First-principles data

MoRhPt [No. 107] was studied in DFT (r2SCAN), where its permittivity at 633 nm (ε1) equals -13 and its permittivity at 633 nm (ε2) equals 36.
Within DFT (PBEsol), Sc₃Pt₂ [No. 164] is found to have a bulk modulus of 118 GPa.
cesium trifluoromethoxide (CsCOF₃) [No. 14] was studied in DFT (r2SCAN) (remark: without LO-TO splitting), where its top optical phonon equals 1591 cm-1.
C40 vanadium disilicide (+1% biaxial strain in the (11-20) plane) was studied in SCAN, where its volume equals 12.7 Å³/atom. As measured, unstrained VSi2 (P6422) has a volume of 12.82 Å³/atom (diffraction).
Within DFT (r2SCAN), BaNiSn [No. 12] is found to have a bulk modulus of 31 GPa.
Ti₃W [No. 63] was studied in HSE12s, where its density of states within about 0.2 eV of the Fermi level equals 1.052 states/eV per atom.
Within hybrid DFT (HSE06), K₃NaMoWO₈ [No. 156] (+1% uniaxial strain along [11-20]) (remark: doubtful: the cells may differ in a second way, such as a distortion that only some of them made, so their differences needn't come from the stated change) is found to have a calculated band gap of 6.28 eV.
A-site-ordered perovskite EuCu₃Fe₄O₁₂ was studied in r2SCAN+U, where its energy above hull equals 7 meV/atom and its density equals 6.25 g/cm³.
Within DFT (r2SCAN), Pt3CuBe2 [P4/mmm] is found to have a mean Bader basin volume (Pt) of 19.3 Å³, a mean Bader basin volume (Cu) of 10.4 Å³ and a mean Bader basin volume (Be) of 1.9 Å³.
Within r2SCAN+rVV10 shifted to the HSE06 gap, C₈H₂₄F₆N₂Tc [No. 148] is found to have a refractive index at 589 nm (across c) of 1.51 and a refractive index at 589 nm (along c) of 1.52.
Within DFT (r2SCAN), YCu₂P₂ [No. 164] is found to have a resistivity times mean free path along worst axis of 12.9 ×10⁻¹⁶ Ω m².
Within r2SCAN+rVV10, monoclinic PbTi₃O₇(001) with a cubic MgAg(100) overlayer (remark: this method failed a lab check: work of separation) is found to have a work of separation of 1.67 J/m².
Ga₃Te₃I [No. 62] was studied in r2SCAN+rVV10 shifted to the HSE06 gap, where its calculated onset above band gap equals 0.36 eV, its onset of direct absorption at 10 per μm equals 3.04 eV, its direct absorption at 589 nm equals 0.00 per μm and its efficiency of an ideal solar cell 0.5 μm thick by direct absorption equals 13.4 %.
A random substitutional alloy of Cr₀.₇₅W₀.₂₅B [No. 141] was studied in DFT (r2SCAN), where its mean nearest neighbour distances (W–B) equals 2.28 Å and its mean nearest neighbour distances (Cr–B) equals 2.22 Å.
Within optB86b-vdW, Li₃Al₂ [No. 166] is found to have a calculated band gap of 0.00 eV.
CaCF [No. 12] was studied in DFT (r2SCAN), where its bulk modulus equals 68 GPa.